First-principles data

Task: estimate the r2SCAN meta-GGA result for the NbAlSr4O8(100) surface (#14) (outermost layer Sr, subsurface O, from the bulk band edges).
Answer: surface ionization potential (IP) 3.45 eV

Q: What does r2SCAN meta-GGA give for the Nb3MgBi6O18(001) surface (#1) (outermost layer 2 O, subsurface 2 Bi, from the bulk band edges)?
A: The surface ionization potential (IP) is 5.41 eV.

Task: estimate the HSE06 hybrid DFT result for the vanadium monosulfide(10-12) surface (#194) (outermost layer S, subsurface 2 V, from the bulk band edges).
Answer: surface ionization potential (IP) 4.93 eV

Q: What does HSE06 hybrid DFT give for the (110) surface of GdBiO4 (C2/c) (ending in O over Bi, from the bulk band edges)?
A: The surface ionization potential (IP) is 6.43 eV.

Q: What does HSE06 hybrid DFT give for the lanthanum metaborate(10-1) surface (#15) (outermost layer 2 O, subsurface B, from the bulk band edges)?
A: The surface ionization potential (IP) is 7.74 eV.

Task: estimate the r2SCAN meta-GGA result for the Sc3BiS6(20-1) surface (#11).
Answer: surface ionization potential (IP) 5.42 eV

Q: What does r2SCAN meta-GGA give for the lead tellurite(110) surface (#76) (outermost layer half a plane of Pb2Te2, subsurface O, from the bulk band edges)?
A: The surface ionization potential (IP) is 5.37 eV.

Q: What does r2SCAN meta-GGA give for the Y3PrS6(100) surface (#11) (outermost layer S, subsurface Y, from the bulk band edges) (remark: 4f levels left out)?
A: The surface ionization potential (IP) is 5.31 eV.

Q: What does MS-B86bl give for a sheet of ZrTeS4 (C2/m) (1 layer)?
A: The surface ionization potential (IP) is 5.92 eV.

Task: estimate the HSE06 hybrid DFT result for the VAg3Se2S2(201) surface (#35) (outermost layer Se, subsurface Se and 3 Ag, from the bulk band edges).
Answer: surface ionization potential (IP) 6.29 eV

Experiment gives the (110) surface of TiO2 (P42/mnm) a surface ionisation energy of 8 eV ((110) face).
Q: What does r2SCAN meta-GGA give for the (110) surface of rutile (titanium dioxide) (d_slab = 13.0 Å)?
A: The surface ionization potential (IP) is 7.73 eV.

Q: What does HSE06 hybrid DFT give for the ZrP2S8(001) surface (#118) (outermost layer S, subsurface half a plane of S, P and S, from the bulk band edges)?
A: The surface ionization potential (IP) is 6.67 eV.